{"compound": "KCr3(SO4)2(OH)6", "space_group": "R-3m", "method": "r2SCAN+U", "magnetisation [T]": 0.13}
{"compound": "Al7Ag5La", "space_group": "Imm2, no. 44", "method": "r2SCAN", "width of hyperbolic range [eV]": 0.00, "mean interband ε2 from 800 to 2500 nm": 37}
{"compound": "GaAg2PdSc4", "space_group": "R-3m, no. 166", "method": "MACE-MPA-0 (machine-learned potential)", "shear modulus (Hill average) [GPa]": 33.22, "Young's modulus (Hill average) [GPa]": 86.56, "elastic constant C11 [GPa]": 124.3, "elastic constant C12 [GPa]": 52.14, "elastic constant C13 [GPa]": 43.30, "elastic constant C33 [GPa]": 132.5}
{"compound": "chromium(III) chloride", "space_group": "R-3c, no. 167", "measured": "CrCl3 (rhombohedral low-temperature phase, R-3): saturation moment per atom 0.75 μB (in a saturating field, 2 K, magnetization)", "method": "PBEsol", "net moment [μB/atom]": 0.00}
{"compound": "SiO2(100) (P41212)/Al(110)", "method": "r2SCAN+rVV10", "remark": "this method missed its lab check", "static permittivity of the film along the normal": 4.08}
{"compound": "CdInSbTe", "space_group": "R3m", "method": "derived from AMSET without the carriers' screening of phonons (r2SCAN's bands fitted to HSE06's, with spin-orbit coupling), and from the phonons' Boltzmann equation (r2SCAN+rVV10)", "peak figure of merit with holes at 600 K for the lattice scaled from 300 K": 0.319}
{"compound": "Cu2Mn3VP6O24", "space_group": "P1, no. 1", "method": "r2SCAN+U", "mean Bader charge (Cu) [e]": 1.38, "mean Bader charge (Mn) [e]": 2.03, "mean Bader charge (V) [e]": 2.33, "mean Bader charge (P) [e]": 3.90, "mean Bader charge (O) [e]": -1.44}
{"compound": "Ba3Nb2O18P4", "space_group": "P-1, no. 2", "system": "H interstitial (H_i)", "method": "r2SCAN with HSE06 band edges", "zero phonon line (hole capture at charge 0) [eV]": 3.60, "relaxation energy (hole capture at charge 0) [eV]": 1.00, "mean phonon energy (hole capture at charge 0) [meV]": 99, "lower bound on the Huang Rhys factor (hole capture at charge 0)": 10.1, "classical barrier to nonradiative capture (hole capture at charge 0) [eV]": 1.68, "emission peak if radiative (hole capture at charge 0) [eV]": 2.60}